| formula | space group | case | observed | method | remark | result |
|---|---|---|---|---|---|---|
| Ca2CrO3Cl | P4/nmm, #129 | - | - | HSE06+D3(BJ) | doubtful: it includes the strain energy of another functional's geometry | ΔEf -2.78 eV atom⁻¹ |
| AuS2Cl | C2221 | +1% uniaxial strain along [100] | - | r²SCAN+D3(BJ) | - | threshold energy for strong absorption (10 per micrometer) 1.499 eV; reflectivity at 589 nm 46.51 %; 589 nm refractive index 3.474; absorption index k at 589 nm 2.442; 193 nm refractive index 1.992; absorption index k at 193 nm 1.263 |
| lanthanum bismuth oxide (La6BiO12) | R-3, #148 | Vac_O (q = 0), site 18f at 0.04 0.23 0.4, O-rich | - | r2SCAN | - | unrelaxed E_form 1.36 eV |
| TiSbO2 | C2/c, #15 | - | - | r²SCAN+U | - | theoretical bandgap energy 0.00 eV |
| Mg2In2S3Te2 | P-3m1, #164 | - | - | BEEF-vdW | - | effective mass of electrons 0.35 m0 |
| palladium sulfide (Pd5S2) | C2/c, #15 | (20-1) face | - | r2SCAN | - | work function φ 5.15 eV |
| La3AlVSe7 | P63 | at 300 K | - | r²SCAN+rVV10 | - | κL 1.4 W/(m K); lattice thermal conductivity κ_pure of isotopically pure material 1.4 W/(m K); lattice contribution to the thermal conductivity with 100 nm grains 1.0 W/(m K); lattice thermal diffusivity (D_lat) 0.90 mm²/s; CV/V 1.54 MJ/(m³ K); heat-capacity-weighted anharmonic linewidth (% of frequency) 1.3 |
| platinum diarsenide | Pa-3, #205 | - | formation enthalpy -175.7 kJ/mol (powder, 298 K, torsion effusion decomposition pressures) | vdW-DF3-opt2 | - | ΔEf -0.50 eV atom⁻¹ |
| LaHfSbO6 | P21/m, #11 | - | - | r²SCAN+rVV10 | - | net spin moment 0.00 Bohr magnetons per atom |
| orthorhombic SrHfO3 (001)/cubic InSb (110) | - | - | - | r²SCAN+rVV10 | - | shortest nearest-neighbour distance across the interface 2.16 Å |
| potassium zinc phosphide (KZnP) | P-6m2, #187 | - | - | r²SCAN+rVV10 | - | me* in the ab plane 0.53 m0; electron effective mass along c 0.61 m0 |
| bct In (110)/cubic CoSi (100), coincidence cell 2 | - | - | - | r²SCAN+rVV10 | - | work of separation per unit area 1.87 J m-2; shortest nearest-neighbour distance across the interface 2.57 Å; work function of In minus that of CoSi -0.675 eV |
| ZnSnSi2O6 | C2/c, #15 | - | - | r²SCAN+SOC | - | VB spin splitting 0.00 meV; valence-band spin-splitting coefficient α 0.00 eV Å; conduction band spin-splitting energy 0.00 meV; spin-splitting coefficient αCB 0.00 eV Å |
| lanthanum molybdenum oxide (LaMo2O6) | P21, #4 | - | - | HSE06 | - | theoretical smallest valence-to-conduction band separation at the same k-point 1.83 eV |
| hafnium zirconium ruthenium antimonide (HfZrRu2Sb2) | P-4m2, #115 | - | - | r2SCAN | - | lattice constant a 4.453 Å; unit-cell parameter c 6.303 Å; crystallographic density Dx 9.506 g/cm3; nearest-neighbor distance averaged over all atoms 2.725 Å |
| CeBe13 intermetallic | Fm-3c, #226 | - | band gap 0 eV (a metal, no gap) | r2SCAN | - | theoretical bandgap energy 0.00 eV |